Experimentally, TiO2 (phase not stated) has a formation enthalpy of -944.7 kJ/mol, or -3.264 eV/atom (298 K).
Q: What does r²SCAN give for TiO2 [C2]?
A: The formation energy is -3.22 eV per atom.

When LaTe (Fm-3m) is measured, a = 6.42 Å (NaCl structure, X-ray powder diffraction) and the density is 6.68 g/cm³ (cubic, theoretical density).
Q: What does GGA-PBEsol give for rock-salt lanthanum monotelluride?
A: The lattice constant a is 6.391 Å, the density is 6.782 g/cm³, the mean distance to the nearest neighbour is 3.195 Å, the shortest distance from Te to its first shell of neighbours is 3.195 Å and the longest distance from Te to its first shell of neighbours is 3.195 Å.

Task: estimate the an optimally tuned hybrid with spin-orbit coupling result for NaTlSe2 [I4/mcm, #140].
Answer: calculated band gap 1.85 eV

Q: What does GGA-PBEsol give for Cd2MgS3 [I-4m2, #119]?
A: The volume is 24.0 Å³ per atom.

Task: estimate the GGA-PBE result for perovskite thulium cobaltite.
Answer: shear modulus 98 GPa and Young's modulus 254 GPa

Q: What does GGA-PBEsol give for KH2PO3S [Cm, #8] ((100) plane strained biaxially by +1%)?
A: The mean electron effective mass is 0.45 electron masses.

Task: estimate the GGA-PBEsol result for elpasolite-type Cs2AgInF6.
Answer: static dielectric constant 9.4

Task: estimate the r²SCAN+rVV10 result for Cs3RbTe4 [P-6m2, #187].
Answer: density 4.14 g/cm³, energy above competing phases 52 meV/atom and cohesive energy 2.68 eV/atom

Q: What does r²SCAN+rVV10 give for aluminum phosphate (AlPO4) [I-43d, #220] (remark: without LO-TO splitting)?
A: The highest zone-center phonon frequency is 1250 cm⁻¹.

Q: What does r²SCAN give for AgXeF4 [Pmna, #53]?
A: The largest atomic moment is 0.43 μB, the magnetisation is 0.00 T and the lead of parallel spins over the best other order is -67 meV per magnetic atom.

Task: estimate the HSE result for BiZnO2I [P4mm, #99].
Answer: calculated least direct gap 3.33 eV

Q: What does isotropic Eliashberg theory in r²SCAN give for Ti2TcB2 [P4/mbm, #127]?
A: The superconducting temperature by isotropic Eliashberg theory in r2SCAN is 0.0 K.

Task: estimate the LDA result for WSiC2 [P3m1, #156].
Answer: calculated band gap 0.00 eV

Task: estimate the G₀W₀@r²SCAN result for LiMn2FeF8 [P-1, #2] (start: r²SCAN).
Answer: splitting of the conduction edge between the spins by G0W0 from r2SCAN 3.59 eV and splitting of the valence edge between the spins by G0W0 from r2SCAN 2.07 eV

When CaO (Fm-3m) is measured, the volume is 13.97 Å³/atom (293 K, diffraction).
Task: estimate the GGA-PBEsol result for B1 calcium oxide.
Answer: volume 13.6 Å³ per atom

Task: estimate the PET-OMAD-S (machine-learned potential) result for SrGaGeH [P3m1, #156].
Answer: volume 18.5 Å³ per atom

Q: What does GGA-PBEsol give for Cu3Ir [Pm-3m, #221]?
A: The density of states within about 0.4 eV of the Fermi level is 0.710 states/eV per atom, the shear modulus (Hill average) is 65.89 GPa, the Young's modulus (Hill average) is 179.9 GPa, the highest zone-centre vibration of the computed cell is 252.9 cm⁻¹, the energy of mixing from Ir and Cu in the Fm-3m structure is 122.2 meV/atom and the Poisson's ratio (Hill average) is 0.366.

Q: What does r²SCAN with the coupling to phonons give for Sr6Hg4Si [P4/mmm, #123]?
A: The Sommerfeld coefficient γ in r2SCAN is 20.23 mJ/(mol K²).

Q: What does PET-OMAD-S+D3(BJ) (machine-learned potential) give for rock-salt calcium sulfide ((001) plane strained biaxially by -1.5%)?
A: The energy relative to the unstrained cell is 5.388 meV/atom and the mean in-plane stress, positive in tension is -2.817 GPa.

Task: estimate the PBE+D3(BJ) result for a freestanding sheet of antimony trisulfide (Sb2S3) [C2/m, #12] (N = 2 layers).
Answer: cleavage energy 0.32 J/m²

Q: What does GGA-PBE give for LaYSiCl [P3m1, #156]?
A: The formation energy is -1.12 eV per atom.

Q: What does r²SCAN+U give for Al3MoO6 [R3, #146]?
A: The volume is 9.4 Å³ per atom.

Q: What does r²SCAN+rVV10 give for Sc(SCN)Cl2 [Pmc21, #26]?
A: The static dielectric constant is 7.6.

Task: estimate the r²SCAN result for WNi2Zn [Fm-3m, #225].
Answer: density 12.30 g/cm³, energy above competing phases 200 meV/atom, cohesive energy 4.64 eV/atom and states at Fermi level 0.51 per eV per atom

In the lab, unstrained PdTe (NiAs-type hexagonal, P63/mmc) shows a resistivity of 61.7 μΩ cm (single crystal, 300 K, four-probe resistivity). In the lab, unstrained PdTe (P63/mmc) shows an electron–phonon coupling constant of 0.7 (polycrystal, by McMillan's formula, McMillan formula from Tc and a Debye temperature of 200 K).
Q: What does GGA-PBEsol give for kotulskite (PdTe) [P63/mmc] (-1.2% uniaxial strain along [0001])?
A: The resistivity from phonons at 300 K (in the basal plane) is 23.93 μΩ cm, the resistivity from phonons at 300 K (along c) is 16.39 μΩ cm, the electron-phonon coupling constant λ is 0.639 and the electrons' mean free path at 300 K is 5.673 nm.

Q: What does HSE give for MgPdBr6 [C2, #5]?
A: The calculated least direct gap is 2.00 eV.

Task: estimate the HSE06@PBE result for a (100)-oriented SnSiO4 surface [P-421m, #113] (6.8 Å thick film).
Answer: calculated band gap 3.70 eV

Task: estimate the r²SCAN+U result for CuNiFe4O8 [C2/m, #12].
Answer: volume 10.5 Å³ per atom

Task: estimate the r²SCAN result for TlTmO2 [R-3m, #166] (remark: 4f levels left out).
Answer: calculated least direct gap 1.80 eV

Q: What does PET-OMAD-S (machine-learned potential) give for YPt2Sn [Fm-3m] (remark: without LO-TO splitting)?
A: The highest zone-center phonon frequency is 174 cm⁻¹.

Task: estimate the r²SCAN result for MoTc3Al2B4 [Amm2, #38] (wavelength: 633, thickness: 10).
Answer: chroma C* 2, share of sunlight that a flat surface absorbs 50 %, transmittance of daylight through a film 10 nm thick 13 %, width of the hyperbolic range of photon energy 0.00 eV and contrast of the reflectance between polarisations at 633 nm 12 points

Task: estimate the r²SCAN+rVV10 result for AgPSe3 [C2/m, #12].
Answer: density 5.31 g/cm³, energy above competing phases 15 meV/atom and cohesive energy 3.06 eV/atom